At the r²SCAN+SOC level, electrons in Li3Ba2TaN4 (C2/c) shows a thermopower at room temperature for a doping level of 1e+18 cm⁻³ of -633 μV K⁻¹, a thermopower at room temperature for a doping level of 1e+19 cm⁻³ of -435 μV K⁻¹, a thermopower at room temperature for a doping level of 1e+20 cm⁻³ of -242 μV K⁻¹ and a thermopower at room temperature for a doping level of 1e+21 cm⁻³ of -80 μV K⁻¹.
At the PBEsol level, ordered NbNiGe0.5Si0.5 (P4mm) shows a density of states within about 0.2 eV of the Fermi energy of 0.818 states/eV per atom, a Hill-averaged shear modulus G_H of 97.61 GPa, a Young's modulus (Voigt–Reuss–Hill average) of 253.7 GPa, an elastic stiffness constant C11 of 298.3 GPa, an elastic stiffness constant C12 of 170.5 GPa and an elastic stiffness constant C13 of 155.1 GPa.
According to r2SCAN, Nd3Pt4 (R-3) has an interband contribution to ε_2 at 0.5 eV of 63, an interband contribution to ε_2 at 0.75 eV of 37, an interband contribution to ε_2 at 1 eV of 33, an interband contribution to ε_2 at 1.25 eV of 30, an interband contribution to ε_2 at 1.5 eV of 24 and an interband contribution to ε_2 at 2 eV of 23.
According to r²SCAN+rVV10, a neutral Sb vacancy (V_{Sb}) (4-fold site) in NiRh4Sb3Sr2 (P-4m2) (30-atom cell, chemical potentials of the pure elements) (remark: doubtful: it includes the strain energy of another functional's geometry) has an energy of formation of 3.1 eV.
At the r²SCAN, for the best-conducting or the mean polarisation level, Ba2O4Ta (I4/mmm) shows a lowest plasmon energy for the electric field along the most conductive direction or averaged over directions of 1.96 eV.
At the r²SCAN+rVV10 level, Al3Pd2Sm (P6/mmm) shows a cell volume per atom of 18 Å3/atom. Experimentally, it has a volume of 17.76 Å³/atom (diffraction).
According to r²SCAN+rVV10, C7H6BrNO (P21/c) has an average volume of carbon atoms by Bader partitioning of 10.4 Å^3, an average volume of hydrogen atoms by Bader partitioning of 5.6 Å^3, an average volume of oxygen atoms by Bader partitioning of 16.0 Å^3, an average volume of nitrogen atoms by Bader partitioning of 12.5 Å^3 and an average volume of bromine atoms by Bader partitioning of 34.0 Å^3.
According to LDA, BaCuSeF (P4/nmm) has a cell volume per atom of 19 Å3/atom.
According to r²SCAN+rVV10, fcc Cu(111) on top of hexagonal MgTe(10-10) has a d_min (film–substrate) of 2.60 Å and an interfacial dipole energy of 0.270 eV.
At the r²SCAN+rVV10 shifted to the HSE06 gap level, Bi3SbTe6 (P21/m) shows a calculated energy difference ΔE (absorption onset minus band gap) of 0.11 eV, a threshold energy for direct absorption of 10 per micrometer of 1.32 eV, a coefficient of direct absorption for 589 nm light of 63 per μm and a photovoltaic efficiency limit of a 0.5 μm film from direct optical transitions of 27.8 %.
According to r2SCAN, Gd3InO6 (Cmc21) has a shear modulus of elasticity of 57.4 GPa, a modulus of elasticity of 151 GPa, a Poisson's ratio (μ) of 0.31, a density ρ of 7.87 g cm⁻³, a bulk modulus (K) of 134 GPa and an elastic anisotropy index Aᵁ of 0.56.
According to r2SCAN, NbPd6Sn (P4/mmm) has a bulk modulus K of 184 GPa.
At the r2SCAN level, Sc6CoAg2 (Amm2) shows a resistivity × MFP, worst axis of 34.1 ×10⁻¹⁶ Ω m² and a degree of spin polarization of the current of -18 %.
At the PET-OMAD-S (machine-learned potential) level, AlCaZn2 (R-3m) shows an elastic stiffness constant C44 of 23.25 GPa, a Voigt-Reuss-Hill Poisson ratio ν_VRH of 0.239, a speed of sound (longitudinal, polycrystalline) of 4.734 km/s, a transverse sound velocity v_t of the polycrystalline aggregate of 2.772 km/s and a Debye temperature from elastic constants of 335.8 K.
According to HSE06, a Cl–H defect pair (Cl_{O}–H_{i}) in α-aluminum oxide has a binding energy E_b (positive = bound) for Cl_{O}⁺ + H_{i}⁺ → (Cl_{O}-H_{i})²⁺ of 0.29 eV and a binding energy E_b (positive = bound) for Cl_{O}⁺ + H_{i}⁻ → (Cl_{O}-H_{i})⁰ of 0.85 eV.
According to r2SCAN, H4Li2Pt (I4/mmm) has a formation energy per atom of -0.5 eV atom⁻¹.
According to HSE06, BaPd5Au7 (Imm2) (remark: doubtful: it includes the strain energy of another functional's geometry) has a formation energy per atom of -0.3 eV atom⁻¹.
According to r2SCAN, PtSc4Zn3 (P4/mmm) has a per-atom electron population of the occupied Sc(3d) states of 2.1, an occupied Sc 3d band center relative to the Fermi level of -1.90 eV, a per-atom electron population of the occupied Pt(5d) states of 9.0, an occupied Pt 5d band center relative to the Fermi level of -3.90 eV, a per-atom electron population of the occupied Zn(3d) states of 9.9 and an occupied Zn 3d band center relative to the Fermi level of -7.25 eV.
According to r²SCAN+rVV10, orthorhombic SrCaGe(100) on top of hexagonal MgTe(10-10) has a work of interfacial separation of 0.84 J/m2, a d_min (film–substrate) of 2.63 Å and an interfacial dipole energy of -1.94 eV.
At the r2SCAN level, amorphous (ZnO)0.701(Ga2O3)0.299 (remark: a learned potential made the glass) shows a static dielectric constant of 11.451.
According to r²SCAN+rVV10, C20H20F6O4PS12 (P-1) has a ħω_p of 0.72 eV, a Fermi velocity v_F (rms) of 1.66 ×10⁵ m/s, a resistivity–mean free path product (ρλ) of 169 ×10⁻¹⁶ Ω m², a lowest free-carrier plasma energy of 0.02 eV, an ω_p,max of 1.16 eV and a product of bulk resistivity and mean free path (ρ_0λ) along the optimal axis of 71.5 ×10⁻¹⁶ Ω m².
According to r²SCAN+rVV10 with HSE06 band edges, orthorhombic Sr2PdO3(001) contacted by fcc Al(110) (remark: this method failed a lab check: a barrier's change between two metals on one substrate) has a φ_Bn of 0.350 eV and a φ_Bp of 1.68 eV.
According to HSE06, In diffusing interstitially in polar orthorhombic hafnia (charge state +1) has an E_m along [0 0 1] of 1.36 eV.
According to r2SCAN, CaGaLaO4 (Pnma) (absolute temperature 600 K) has a frequency at 50% cumulative lattice thermal conductivity of 54 1/cm and a frequency at 90% cumulative lattice thermal conductivity of 158 1/cm.